DFT results

r2SCAN+rVV10 predicts that Ba2Sb2S5 (#46) has a b-axis hole mass mh,b of 0.20 m₀, a c-axis hole effective mass of 0.21 m₀ and a hole effective mass along [100] of 0.23 m₀. r2SCAN+U predicts that FeSnF6 (#2) has a shear elastic modulus of 20.3 GPa, a modulus of elasticity of 46.9 GPa, a Poisson ratio (ν) of 0.16, a ρ of 4.36 g/cm3, a hydrostatic bulk modulus of 18.4 GPa and an A^U of 3.4. r2SCAN+SOC gives LaVSn3 (P63/mmc) a magnetic anisotropy constant K of 0.46 MJ/m³ and a magnetic anisotropy energy (MAE) of 0.36 meV per magnetic atom. r2SCAN predicts that La4Ni2C5 (#25) (remark: metallic, and in good metals electrons carry most of the heat) has a K/G of 2.12, a compressional wave velocity of 5.11 km s⁻¹, a transverse speed of sound of 2.75 km s⁻¹, a mean sound speed of 3.07 km s⁻¹, a Debye temperature of 356 K and a minimal lattice thermal conductivity (k_min) of 0.89 W m-1 K-1. r2SCANh predicts that trigonal Se has a calculated electronic band gap of 2.01 eV. Measurements on it find a band gap of 1.8 eV (hexagonal selenium, quoted experimental value). r2SCAN gives orthorhombic perovskite SrNbO3 (T/K = 600) a phonon frequency below which 50% of the heat is carried of 157 cm^-1 and a phonon frequency below which 90% of the heat is carried of 429 cm^-1. r2SCAN predicts that rock-salt SrO (Fm-3m) has a binding energy Eb of the Frohlich hole polaron of 253 meV and a large-polaron binding energy for electrons of 148 meV. r2SCAN gives Sc5Ag4Ga (P4/mmm) an EFG tensor eigenvalue Vzz for Ga of -2.58 ×10²¹ V/m², a Ga quadrupolar asymmetry parameter ηQ of 0.00, a magnitude of the Ga quadrupole coupling constant of 10.7 MHz and a frequency of the uppermost Ga NQR line of 5.34 MHz. r2SCAN+rVV10 predicts that BaAu6Bi2 (#71) has a calculated E_gap with SO coupling of 0.00 eV. r2SCAN predicts that MgNbAu2 (#123) has a hyperbolic spectral bandwidth Δ(ħω) of 0.00 eV and a mean ε2 over 800–2500 nm (interband only, no Drude term) of 27. HSE06+SOC gives hole carriers in BaSr2Sb2 (#164) a (S²σ/τ)_max at T = 300 K subject to abs(S) ≥ 100 μV/K of 5.2 ×10¹⁰ W/(m K² s). r2SCAN predicts that BaNiF4 (Cmc21) has an atomic volume of 14.5 Å3/atom. When it is measured, the volume is 14.59 Å³/atom (296 K, diffraction). r2SCAN predicts that Ti2Pt2AlSb (#122) has an E_f of -1.00 eV/atom. SG4 gives MgCd2STe2 (#156) (remark: doubtful: it includes the strain energy of another functional's geometry) an E_f of -0.50 eV/atom. r2SCAN predicts that La4Al3Ga (C2/m) has an E_f of -0.50 eV/atom. r2SCAN gives Hf4AgAuN2 (#38) a mean Bader effective charge QB of Hf of 1.61 e, a mean Bader effective charge QB of Ag of -0.94 e, a mean Bader effective charge QB of Au of -1.47 e and a mean Bader effective charge QB of N of -2.03 e.